formula	symmetry	system	expt.	theory	result
In3NAsSb	P3m1, No. 156	-	-	HSE12	calculated band gap 0.0 eV
Y2Co2Zn15	R-3m, No. 166	-	-	r2SCAN meta-GGA	nearest neighbours (Co–Co) 2.42 Å; nearest neighbours (Zn–Zn) 2.50 Å; nearest neighbours (Y–Co) 3.06 Å
Cu3Au-type TaIr3	-	under 8 GPa	-	rev-vdW-DF2	lowest optical phonon at the zone centre (negative if imaginary) 134.4 cm⁻¹
Tb2Cd7	P-3m1, No. 164	-	-	r2SCAN meta-GGA	shear modulus 19 GPa; Young's modulus 51 GPa
Re(0001) (P63/mmc) covered by Pt(111) (Fm-3m), lattice match 2	-	-	-	r2SCAN+rVV10	work of separation 4.87 J/m²; shortest distance across 2.58 Å; contact potential 0.789 eV
MoSb2O6	P-1, No. 2	p-type conduction	-	HSE06 + SOC	highest power factor over relaxation time (300 K) 11 ×10¹⁰ W/(m K² s); highest power factor over relaxation time (600 K) 18 ×10¹⁰ W/(m K² s); highest power factor over relaxation time (900 K) 19 ×10¹⁰ W/(m K² s)
ruthenia (RuO2)	P42/mnm, No. 136	[110], [001] shear strain component = +3.6%	unstrained RuO2 (P42/mnm): band gap 0 eV (a metal, no gap)	HSE06 hybrid DFT	calculated band gap 0.0 eV
Ag2ZnGa2S5	Cm, No. 8	ε_biax = -1.5% in the (001) plane	-	HSE06 hybrid DFT	calculated smallest direct gap 1.745 eV
Li3MnAl2O6	P-1, No. 2	-	-	r2SCAN+U	hole mass (at 27° from b) 5.1 m_e; hole mass (at 16° from c) 7.0 m_e; hole mass (at 21° from the normal to the bc plane) 12 m_e
Zr2Cu3Zn4	Fmmm	-	-	r2SCAN meta-GGA	states at the Fermi level 0.57 per eV per atom
CaZn7O8	P3m1, No. 156	(11-20) facet, outermost layer a half-occupied layer of Zn4O2, subsurface O, from the bulk band edges	-	r2SCAN meta-GGA	surface electron affinity 4.0 eV
sapphire (aluminum(III) oxide)	-	complex formed by a N substitutional on O and a Mg substitutional on Al (NO–MgAl)	-	HSE06 hybrid DFT	binding energy (positive if they attract) (between neutral defects) 1.26 eV